r2SCAN gives Cd₂Au₉ (No. 2) a ΔE_f of -0.1 eV per atom. r2SCAN+rVV10 predicts that Na3VO4 (Pmn21) has a total (electronic + ionic) dielectric constant of 5. SevenNet-0 (machine-learned potential) gives B11 CuTi a volume of 14 Å³/atom. Experiment gives it a volume of 14.22 Å³/atom (diffraction). r2SCAN gives Tl2HgHfSe4 (C2/c) a calculated band gap of 0.7 eV. r2SCAN+U gives Li2MnF4 (P21/c) a volume of 11 Å³/atom. optB86b-vdW gives Ru₂LaP₂ (No. 139) a ρ_calc of 7.67 g/cm³, an energy above the lowest-energy combination of other phases of -77 meV/atom and a DOS(E_F) of 0.52 per eV per atom. PBE gives GaBP₂ (No. 156) a B_0 of 103 GPa. HSE06 predicts that YInAs₂O₈ (No. 119) has a calculated E_g (direct) of 4.55 eV, a ρ_calc of 5.28 g/cm³ and an energy above the lowest-energy combination of other phases of 34 meV/atom. r2SCAN predicts that LiSb₃O₈ (No. 14) has an ion-clamped dielectric constant (r²SCAN) of 3.97. a thermal average over PBEsol's bands (fitted to HSE06's) predicts that TlRbO₂ (No. 166) (carriers: electrons) has an electron conductivity effective mass (HSE06) of 0.315 m₀. r2SCAN+rVV10 gives Ir₂Se₂BrCl (No. 10) a ρ_calc of 8.47 g/cm³ and a crystal binding energy relative to isolated atoms of 4.34 eV per atom. r2SCAN+rVV10 gives lanthanum tritelluride (No. 63) a ΔE_f of -1.3 eV per atom. PBEsol+D3(BJ) gives AlGaSb₂ (No. 115) a volume of 28 Å³/atom. r2SCAN predicts that SrHfO3 (Pnma) has a self-trapping energy E_ST of a hole of 0.56 eV and a depth of the in-gap state of the self-trapped hole of 1.65 eV. r2SCAN gives Ca3UO6 (R-3) a volume of 15 Å³/atom. In experiments on Ca3UO6 (P21), the volume is 14.16 Å³/atom (diffraction). PBE gives CdK₄P₂ (No. 166) a ρ_calc of 2.13 g/cm³ and a crystal binding energy relative to isolated atoms of 1.97 eV per atom. PBEsol gives BiInSc₂O₆ (No. 8) (remark: doubtful) a m_h* (harmonic average over directions) of 1.691 m₀. r2SCAN gives FeN (P63mc) a volume of 11 Å³/atom. Measurements on FeN (F-43m) find a volume of 9.99 Å³/atom (diffraction). r2SCAN gives WTa₂LuB₈ (No. 191) a net spin moment of 0.0 μ_B/atom. r2SCAN+U gives Mn₂La₂O₅ (No. 63) a ρ_calc of 6.01 g/cm³ and an energy above the lowest-energy combination of other phases of 138 meV/atom. r2SCAN gives Li2Mn4CdAs4 (Pmm2) a calculated E_g (direct) of 0.99 eV. r2SCAN gives hexagonal perovskite Nb₄Ba₅O₁₅ a total (electronic + ionic) dielectric constant of 73. In experiments on Nb4Ba5O15 (P-3m1), the static permittivity is 39 (ceramic, at microwave frequency). r2SCAN gives BiSn₂Ba (No. 123) a ΔE_f of -0.4 eV per atom. r2SCAN predicts that ZrCs₂SCl₄ (No. 99) has an electronic contribution to the dielectric constant of 3.14, a lowest optical phonon frequency of 42 1/cm, a highest Γ-point phonon frequency including LO–TO splitting of 415 1/cm, a refractive index for light polarised along the slowest principal axis of 2.02 and a maximum principal value of the zirconium Born effective charge tensor of 8.68 e.